r2SCAN with HSE06 band edges gives a N dopant on a S site (N_S) in Y2OS2 (P21/c, #14) (site 4e at 0.42 0.22 0.47) a number of unpaired spins in charge state +3 of 0.00, a number of unpaired spins in charge state +2 of 1, a number of unpaired spins in charge state +1 of 0.00 and a number of unpaired spins in charge state -1 of 0.00.
PBE+D3 gives calcite CaCO3 (R-3c) an elastic modulus C33 of 84.8 GPa, an elastic modulus C44 of 34.1 GPa and an elastic modulus C66 of 45.8 GPa. As measured, it has a C33 of 85.2 GPa (calcite), a C44 of 34.1 GPa (Brillouin spectroscopy) and a C66 of 43.7 GPa (calcite, single crystal).
r2SCAN + spin-orbit coupling gives YAuTe2 (P-421m, #113) a r2SCAN gap with SOC of 0.28 eV.
r2SCAN gives Hf3IrZn2 (P-3m1, #164) a computed SOC-corrected band gap of 0.00 eV.
r2SCAN gives Y2Ru3Al (P63/mmc, #194) a shortest Ru–Ru distance of 2.65 Å, a minimum Ru–Al interatomic distance of 2.66 Å and a minimum Y–Ru interatomic distance of 3.09 Å.
HSE06 gives Ti2N2S (I4/mmm, #139) a lowest optical phonon frequency at Γ (imaginary shown as negative) of 79.06 cm⁻¹.
r2SCAN gives La2AgZn3Ga4 (P-4m2, #115) an intensity reflection coefficient at 450 nm of 55 %, an intensity reflection coefficient at 550 nm of 57 %, an intensity reflection coefficient at 633 nm of 57 % and an intensity reflection coefficient at 650 nm of 57 %.
r2SCAN+U predicts that NaCo2As3O10 (P-1) has a principal component of the electric field gradient at the sodium site of 1.32 ×10²¹ V/m², an EFG asymmetry parameter η at the Na site of 0.88, a magnitude of CQ(Na) of 3.33 MHz and a highest ν_NQR(Na) of 1.87 MHz.
PBEsol+DMFT gives Cu substituting for Ge in MnGaGe (P4/nmm) (1 in 8) a largest paramagnetic-state d-shell local moment at long times of 2.073 μ_B and a maximum equal-time d-shell moment of 2.664 μ_B.
r2SCAN+D3(BJ) gives germanium disulfide (Pa-3, #205) a density of 4.316 g/cm³, a mean distance to the closest neighbouring atom of 2.433 Å, a unit-cell parameter a of 5.948 Å and a shortest Ge–X distance (X any atom) of 2.433 Å. Experimentally, GeS2 (orthorhombic, Fdd2) has a density of 3.01 g/cm³.
r2SCAN+rVV10 predicts that a (0001)-oriented surface of Sr3As4O12Br2 (P-3, #147) has a surface ionization potential (IP) of 7.91 eV.
r2SCAN+rVV10 gives K3IrCl7 (Cm, #8) a me* along b of 8.6 m0 and an electron effective mass along [100] of 15 m0.
r2SCAN with HSE06 band edges predicts that a Ta dopant on a Nb site (Ta_Nb) in Nb2O2(SO4)3 (Pna21, #33) (site 4a at 0.06 0.12 0) has a number of unpaired spins in charge state +1 of 1 and a number of unpaired spins in charge state 0 of 0.00.
r2SCAN gives CaZnGe2 (P21/m, #11) an average interband ε₂ between 800 and 2500 nm of 18.
r2SCAN gives PbCd2Te3 (Pmn21, #31) an electron band mass of 0.43 m0.
PBEsol gives Sc3As2Te (P-3m1, #164) a net magnetic moment μ of 0.00 μB/atom.